Calculated properties

formula	space group	case	method	remark	result	measured
C10H5Cl4NS2	P21	-	r²SCAN+rVV10	-	volume per atom 14.3 Å3/atom	volume = 15.28 Å³/atom (303 K, diffraction)
Hg$_{5}$Se$_{4}$S	R3m	(11$\bar{2}$0) facet	DFT (r2SCAN)	-	γ$_{surf}$ 0.20 J/m²	-
AuCu$_{2}$F$_{6}$	C2/c	-	r²SCAN shifted to the HSE06 gap	-	direct absorption edge (α = 1 μm⁻¹) 3.01 eV; theoretical absorption edge offset above E$_{g}$ 0.18 eV; direct absorption edge (α = 10 μm⁻¹) 3.05 eV; α at 589 nm (direct transitions only) 0.00 per μm; ideal solar cell efficiency η (thickness L = 0.5 μm, direct absorption) 3.7 %	-
TiHf$_{3}$	P6$_{3}$/mmc	-	DFT (r2SCAN)	-	magnitude of the Ti quadrupole coupling constant 11.0 MHz; highest zero-field quadrupole resonance frequency of the Ti nuclei 2.36 MHz	-
AgSbTe	Pnma	-	LAK	-	average DOS within approximately ±0.4 eV of the Fermi level 0.114 states/eV per atom	-
Pt$_{6}$CrW	P4/mmm	-	r²SCAN with spin–orbit coupling	-	orbital magnetic moment of tungsten with spins along c -0.041 μB; orbital magnetic moment of chromium with spins along c 0.057 μB; local orbital moment on W for spin quantisation along the a axis -0.039 μB	-
Ni$_{6}$Fe$_{5}$Mn	Cmmm	-	DFT (r2SCAN)	-	free-carrier plasma frequency 6.21 eV; root-mean-square Fermi velocity 5.06 ×10⁵ m/s; product of resistivity and mean free path 8.45 ×10⁻¹⁶ Ω m²; lowest plasma frequency ω$_{p}$ 6.15 eV; maximum Drude plasma frequency 6.30 eV; resistivity–mean free path product along the best axis 8.11 ×10⁻¹⁶ Ω m²	-
Cr$_{2}$BiSbO$_{8}$	Cmmm	-	r²SCAN+U	-	G-modulus 105 GPa; Young's modulus E 270 GPa; lateral contraction ratio ν 0.28; theoretical density 6.91 g cm⁻³; bulk modulus of elasticity 204 GPa; A$_{U}$ 1.5	-
Ru$_{5}$Ti$_{2}$W	Fmm2	-	hybrid DFT (HSE06)	doubtful: it relaxed to a cell whose proportions differ from the given one's by over 8%	enthalpy of formation -0.32 eV atom⁻¹	-
Mn3Ga	Fm-3m	-	BEEF-vdW	not the ground state	average DOS within approximately ±0.2 eV of the Fermi level 1.004 states/eV per atom; average band velocity magnitude at E$_{F}$ 1.539 10⁵ m/s; spin polarization near E$_{F}$ -46.33 %; largest local magnetic moment (spin contribution) 1.398 μB	Mn3Ga (D0_22, I4/mmm): ordered moment = 3.29 μB (for Mn, 2b site, total magnitude, tilted 21 deg from c-axis, neutron diffraction)
Bi$_{2}$PrRb$_{3}$Se$_{6}$	C2/m	-	r²SCAN+rVV10	-	energy separation ΔE to the next valence band 0.09 eV	-
MnAgOTe	P4/nmm	-	r²SCAN with spin–orbit coupling	-	orbital magnetic moment of tellurium with spins along c 0.000 μB	-
Mn$_{2}$PbTl$_{3}$Cl$_{9}$	P$\bar{3}$m1	-	r²SCAN+U+rVV10	-	effective mass of electrons 0.87 m₀	-
NiTmB$_{4}$	Pbam	-	DFT (r2SCAN)	-	bulk elastic modulus 212 GPa	-
MgFe$_{2}$O$_{9}$P$_{2}$	Pnma	-	r²SCAN+U	-	number of 3d electrons per iron atom in filled states 5.6; centroid of the occupied Fe 3d PDOS (E$_{VBM}$ = 0) -5.67 eV; number of 3p electrons per phosphorus atom in filled states 1.0; centroid of the occupied P 3p PDOS (E$_{VBM}$ = 0) -5.48 eV; number of 2p electrons per oxygen atom in filled states 5.1; centroid of the occupied O 2p PDOS (E$_{VBM}$ = 0) -3.18 eV	-
Cd(0001) on Si2N2O(010) (sinoite structure)	-	-	r²SCAN+rVV10 with HSE06 band edges	-	Φ$_{Bn}$ 3.47 eV	-